DFT results

C11H10O5 (P21) by r²SCAN+rVV10 => electron effective mass along b 5.4 mₑ, electron m* at 3° relative to the a axis 32 mₑ
Li2BaMg2Ge2 (R-3m), electrons by r²SCAN + spin-orbit coupling (remark: The undoped crystal's own electrons and holes change the coefficient by 10 μV/K or more up to 10²⁰ per cm³ at 300 K, up to 10²⁰ at 600 K and up to 10²⁰ at 900 K, and the second set's often at heavier doping and lower temperature too. Those values hang on the overlap, and on giving electrons and holes the same relaxation time. r2SCAN can close a real gap. HSE06 gives these bands no gap) => maximum power factor per unit relaxation time (PF/τ) at 300 K 7.1 ×10¹⁰ W/(m K² s), maximum power factor per unit relaxation time (PF/τ) at 600 K 21 ×10¹⁰ W/(m K² s), maximum power factor per unit relaxation time (PF/τ) at 900 K 37 ×10¹⁰ W/(m K² s)
Pd2AsSe3 (C2/m) by r²SCAN => principal component of the electric field gradient at the arsenic site -19.3 ×10²¹ V/m², arsenic electric field gradient (EFG) asymmetry parameter 0.07, modulus of the arsenic nuclear quadrupole coupling e²Qq/h 145 MHz, highest-frequency As NQR line 72.8 MHz
Ti5FeRh6 (Immm) by r²SCAN + spin-orbit coupling => spin-only saturation magnetization μ₀M_s 0.12 T
Al2SSe2 (Imm2), same cell size and shape as Ga2SSe2 by HSE => computed smallest direct gap 3.285 eV
aurous sulfide (Pn-3m), hole carriers by r²SCAN + spin-orbit coupling => Seebeck coefficient (1e+18 cm⁻³ doping, 600 K) 548 μV/K, Seebeck coefficient (1e+19 cm⁻³ doping, 600 K) 353 μV/K, Seebeck coefficient (1e+20 cm⁻³ doping, 600 K) 186 μV/K, Seebeck coefficient (1e+21 cm⁻³ doping, 600 K) 95 μV/K
Na2Ga2GeO6 (C2/m), V_O center, 8j site at (0.22, 0.16, 0.69) by r²SCAN with HSE06 band edges (remark: further charges may be stable) => ZPL energy for hole capture by the +1 charge state 2.90 eV, relaxation energy for hole capture in charge state +1 1.35 eV, ⟨ħω⟩ (h⁺ capture, initial q = +1) 54 meV, lower bound to the Huang-Rhys S factor for hole capture at a centre in charge state +1 24.9, classical barrier for nonradiative hole capture in charge state +1 0.44 eV, free-to-bound emission peak (radiative hole capture, initial q = +1) 1.55 eV
Na3C4S (P3m1) by r²SCAN+rVV10 => formation energy per atom -0.41 eV per atom
BaIr3Si2 (P6/mmm) by r²SCAN => average Bader charge of Ba 1.29 e, average Bader charge of Ir -1.07 e, average Bader charge of Si 0.95 e
CaNi6Si4 (P-6m2) by r²SCAN => G 72.3 GPa, tensile modulus 190 GPa, Poisson's ratio σ 0.32, ρ 6.11 g/cm^3, bulk modulus 172 GPa, universal anisotropy factor AU 0.08
YPdGa2 (Cmcm) by r²SCAN => color coordinate L* 77, a* 0.00, color parameter b* 4, C* (CIELAB color) 4
LiRhGa2 (Fm-3m) by r²SCAN => atomic volume 13.6 Å³/atom; vs experiment: volume 13.55 Å³/atom (diffraction)
C14H16N2NiO6 (P21/c) by r²SCAN+rVV10 => modulus of the nickel nuclear quadrupole coupling e²Qq/h 24.0 MHz, highest-frequency Ni NQR line 13.5 MHz
CuAu-ordered Ga2SbAs by r²SCAN => atomic volume 25.7 Å³/atom
cubic RuS2(100) with a hexagonal YSi2(10-10) overlayer by r²SCAN+rVV10 with HSE06 band edges (remark: this method failed a lab check: a barrier's change between two metals on one substrate) => n-SBH -0.00395 eV, p-SBH 1.75 eV
C3HClTe3 (P21/c), under 2 GPa pressure by r²SCAN+D3(BJ) => mh* (harmonic average over directions) 1.135 mₑ
Ca3PtO6 (R-3), T = 600 K by r²SCAN => median free path of the heat carriers 25 nm, median vg of heat-carrying phonons 2.8 km s⁻¹, median relaxation time τ of the heat carriers 7.5 ps
Hf3CO2 (Immm) by GGA-PBEsol => softest optical mode frequency at q = 0 (negative if unstable) 63.20 cm^-1
Cr4Se3S3 (R3) by r²SCAN => formation energy per atom -0.93 eV per atom
SrCaVF6 (P-31c), T = 300 K by r²SCAN+U => median free path of the heat carriers 19 nm, median vg of heat-carrying phonons 2.5 km s⁻¹, median relaxation time τ of the heat carriers 6.7 ps
langasite-type BNGS by r²SCAN => BTE-calculated LTC along the a axis at 300 K using r2SCAN 2.37 W/(m·K), b-axis lattice thermal conductivity at 300 K from the Boltzmann transport equation with r2SCAN 2.37 W/(m·K), c-axis phonon thermal conductivity κph at T = 300 K (Boltzmann transport equation, r²SCAN meta-GGA) 3.55 W/(m·K), mean free path above which phonons carry half of the heat at 300 K (Boltzmann transport, r²SCAN) 38.4 nm, κL (avg., isotopically pure, 300 K, r2SCAN-BTE) 2.77 W/(m·K), τ_4ph⁻¹/τ_tot⁻¹ for heat-carrying modes (r2SCAN-BTE, T = 300 K) 8.6 %
ScAs3S6 (100) (P21/m), As-terminated, with 2 S beneath, from the bulk band edges by HSE => surface ionisation energy 5.41 eV
Ba2CuO3 (Immm) by r²SCAN => highest phonon frequency ω_max 536 cm^-1, highest LO phonon frequency at Γ 536 cm^-1, ⟨ωph⟩ 227 cm^-1, Debye characteristic temperature from the first moment of the phonon spectrum 436 K, maximum phonon gap 0 cm^-1, E_ZPE 42.3 meV atom⁻¹
CaAgAl (Pnma) by r²SCAN (remark: metallic, and in good metals electrons carry most of the heat) => bulk-to-shear modulus ratio 2.20, speed of longitudinal sound waves 4.62 km s⁻¹, transverse elastic wave velocity vt 2.46 km s⁻¹, average speed of sound 2.74 km s⁻¹, Debye temp. 291 K, κ_min 0.67 W/(m·K)